Within HSE06, VMo2TaSe8 (P3m1) (+1.5% uniaxial strain along [11-20]) is found to have a highest spin moment of any atom of 1.326 μ_B.
Within r2SCAN, Cs$_{2}$Fe$_{3}$SnF$_{12}$ (#166) is found to have a highest spin moment of any atom of 3.710 μ_B.
A substitutional Sb impurity at the Mo site (Sb$_\text{Mo}$) (5-fold site) in TlMo$_{2}$O$_{2}$Cl$_{7}$ (#2) (1/8 substitution) was studied in DD-RSH-CAM (remark: doubtful: the result may have an error that comes from the set-up or the analysis), where its highest spin moment of any atom equals 0.534 μ_B.
Within HSE06, CuV$_{4}$AlTe$_{8}$ (#111) is found to have a highest spin moment of any atom of 2.135 μ_B.
C$_{12}$H$_{36}$Cl$_{12}$O$_{6}$S$_{6}$Tc$_{3}$ (#2) was studied in LDA, where its highest spin moment of any atom equals 2.232 μ_B.
Within HSE06, rhenium(VI) oxytetrafluoride (#15) is found to have a highest spin moment of any atom of 0.458 μ_B.
Within r2SCAN, CuCoRhF$_{6}$ (#149) (magnetic configuration: parallel) is found to have a highest spin moment of any atom of 2.673 μ_B.
Within r2SCAN, MoZnInF6 (P312) is found to have a highest spin moment of any atom of 1.994 μ_B.
ZrVO$_{4}$ (#13) was studied in r2SCAN, where its highest spin moment of any atom equals 0.828 μ_B.
Within HSE06, CsMnCl3 (Pm-3m) is found to have a highest spin moment of any atom of 4.528 μ_B.
Within HSE06, C$_{10}$H$_{10}$FeN$_{4}$O$_{10}$ (#2) is found to have a highest spin moment of any atom of 3.607 μ_B.
Within PBE0, Sr$_{2}$CoZnO$_{2}$Se$_{2}$ (#156) is found to have a highest spin moment of any atom of 2.583 μ_B.
Within PBEsol, PrTlMo$_{2}$O$_{8}$ (#126) is found to have a highest spin moment of any atom of 1.850 μ_B.
Within HSE06+D3(BJ), ZrVS$_{4}$ (#10) is found to have a highest spin moment of any atom of 1.071 μ_B.
The (010) facet of Rb$_{4}$NiO$_{4}$ (#12) (12.7-Å-thick slab) was studied in HISS, where its highest spin moment of any atom equals 0.941 μ_B.
Within OFR2, RbTiBr$_{3}$ (#194) (remark: doubtful: the k-mesh, or the interpolation on it, may be too coarse) is found to have a highest spin moment of any atom of 1.076 μ_B.
lead ferrotantalate (#25) was studied in SCAN+rVV10 (remark: not the ground state), where its highest spin moment of any atom equals 4.130 μ_B. Measurements on Pb2FeTaO6 (alloy, R3m) find an ordered moment of 3.08 μB (for Fe, 10 K, neutron powder diffraction).
A substitutional Te impurity at the Br site (Te$_\text{Br}$) in CuGaBr$_{4}$ (#82) (1/20 substitution) was studied in r²SCAN+rVV10 (remark: doubtful: the result may have an error that comes from the set-up or the analysis), where its highest spin moment of any atom equals 0.323 μ_B.
Within r2SCAN, copper(II) tantalate (#44) is found to have a highest spin moment of any atom of 0.665 μ_B.
A neutral O vacancy (site 2 of 4) in MgCu2P2O8 (C2) (52-atom cell) was studied in r2SCAN, where its highest spin moment of any atom equals 0.738 μ_B.
Within HSE06, CrAuSe$_{4}$ (#10) is found to have a highest spin moment of any atom of 3.131 μ_B.
CuZrF6 (R-3) was studied in HSE06, where its highest spin moment of any atom equals 0.886 μ_B.
Within r2SCAN, rhombohedral lanthanum orthoferrite (+2% uniaxial strain parallel to [11$\bar{2}$0]) is found to have a highest spin moment of any atom of 3.929 μ_B and a stress along the uniaxial loading direction (positive for tension) of 4.986 GPa. In the lab, unstrained LaFeO3 (Pnma) shows an ordered moment of 4.6 μB (for Fe).
A substitutional Si impurity at the N site (Si$_\text{N}$) in VNCl$_{4}$ (#2) (1/6 substitution) was studied in r²SCAN+rVV10 (remark: doubtful: differences from other cells or methods may come from unequal k-meshes, smearings or other settings), where its highest spin moment of any atom equals 1.877 μ_B.